tetragonal AuZr in P4/mmm / GGA-PBEsol / volume: 19.0 Å³/atom
SiSe2 in P21/c, -1% uniaxial strain along [010] / HSE / volume: 27.0 Å³/atom [expt.: unstrained SiSe2 (Ibam): volume 28.25 Å³/atom (diffraction)]
chalcopyrite-type zinc silicon phosphide, pressurized to 5 GPa / r²SCAN / volume: 18.0 Å³/atom
trigonal Zn$_2$CdP$_2$ in P-3m1 / r²SCAN / volume: 18.2 Å³/atom